With B3PW91, we obtain for Mg3S2Se (P63mc) (at 2 GPa) a strong-absorption edge at α = 10 × 10⁴ cm⁻¹ of 5.824 eV, an optical reflectance for 589 nm light of 11.54 %, a refractive index at 589 nm of 2.029, an extinction coefficient κ (λ = 589 nm) of 0.000, a refractive index at 193 nm of 3.165 and an extinction coefficient κ (λ = 193 nm) of 0.789. Calculations on Mg6Rh2Ir (P-3m1) with DFT (r2SCAN) yield an average QTAIM charge of Mg of 1.50 e, an average QTAIM charge of Rh of -3.24 e and an average QTAIM charge of Ir of -2.52 e. Calculations on a Ti-for-Hf substitution adjacent to interstitial H in HZO (Pc) (ordered alloy structure) with hybrid DFT (HSE06) yield an Eb (Ti_Hf^• + H_i^• -> (Ti_Hf-H_i)^••, energy released on pairing) of 0.14 eV, an Eb (Ti_Hf^× + H_i^• -> (Ti_Hf-H_i)^•, energy released on pairing) of 0.15 eV, an Eb (Ti_Hf′ + H_i^• -> (Ti_Hf-H_i)^×, energy released on pairing) of 0.50 eV, an Eb (Ti_Hf′ + H_i′ -> (Ti_Hf-H_i)′′, energy released on pairing) of 0.01 eV and an Eb (Ti_Hf′′ + H_i′ -> (Ti_Hf-H_i)′′′, energy released on pairing) of -0.02 eV. With DFT (r2SCAN), we obtain for FeCoRh4 (P4/mmm) an average QTAIM charge of Fe of 0.62 e, an average QTAIM charge of Co of 0.39 e and an average QTAIM charge of Rh of -0.25 e. Calculations on MoO2IBr (Cc) with r2SCAN+rVV10 yield a cell volume per atom of 23.5 Å^3/atom. With MACE-MPA-0 (machine-learned potential), we obtain for Zr2TaSiC4 (P3m1) a Hill-averaged shear modulus GH of 38.78 GPa, a Young's modulus (Voigt–Reuss–Hill average) of 107.5 GPa, an elastic stiffness constant C11 of 206.7 GPa, an elastic stiffness constant C12 of 125.0 GPa, an elastic stiffness constant C13 of 127.6 GPa and an elastic stiffness constant C33 of 251.5 GPa. Calculations on LaS on 6H-SiC(0001) with DFT (r2SCAN) yield an energy per unit interface area of 2.14 J m-2. With DFT (r2SCAN), we obtain for Hf2TiPt3Zn3 (P63/mmc) an E_f of -0.80 eV/atom. Calculations on TiGeTe6 (C2/m) with HSE06 + SOC yield a 300 K thermoelectric power (TEP) without doping of -81 uV/K, a 600 K thermoelectric power (TEP) without doping of -18 uV/K and a 900 K thermoelectric power (TEP) without doping of 1 uV/K. In the lab, AgInS2 (Pna21) shows a volume of 24.22 Å³/atom (diffraction). Calculations on orthorhombic silver indium sulfide with DFT (r2SCAN) yield a cell volume per atom of 24.6 Å^3/atom. Calculations on Mo3CoB3 (Cmcm) with the RPA on the bulk modulus (on r2SCAN's orbitals) yield a B_RPA of 307 GPa. Experimentally, LiNbO3 (R3c) has a quadrupole coupling of 0.0552 MHz (for Li, for ⁷Li). With DFT (r2SCAN), we obtain for trigonal lithium niobate a Vzz at the Li nucleus of 0.057 ×10²¹ V/m², a Li quadrupolar asymmetry parameter ηQ of 0.00, an abs(CQ) for Li of 0.055 MHz, a highest Li NQR frequency of 0.028 MHz, a Vzz at the Nb nucleus of 3.25 ×10²¹ V/m² and a Nb quadrupolar asymmetry parameter ηQ of 0.00. Calculations on Ra2GdPaO6 (Fm-3m) with DFT (r2SCAN) yield an E above hull of 0.0 meV/atom, an E_coh of 6.57 eV/atom, a ρ_calc of 8.75 g/cm³ and a spin-orbit-corrected formation energy per atom of -3.540 eV/atom. With r2SCAN+rVV10, we obtain for hexagonal C(0001)/TiO2(101) (I41/amd), coincidence cell 2 a shortest nearest-neighbour distance across the interface of 2.85 Å and an interfacial dipole of -0.939 eV. With r2SCAN+rVV10, we obtain for C5H11CuN3O3 (P-1) an electron density-of-states effective mass of 20 mₑ, an electron effective density of states (Nc) at 300 K of 2.2e+21 cm^-3, a separation between the lowest conduction band and the next one of the same spin of 1.64 eV, a hole density-of-states effective mass of 21 mₑ, a Nv at 300 K of 2.4e+21 cm^-3 and a separation of the two highest valence bands in the VBM spin channel of 0.26 eV. With hybrid DFT (HSE06), we obtain for Fe6In2SnPb3 (Imm2) (pressurized to 9 GPa) (remark: not the ground state) a cell volume per atom of 18.5 Å^3/atom.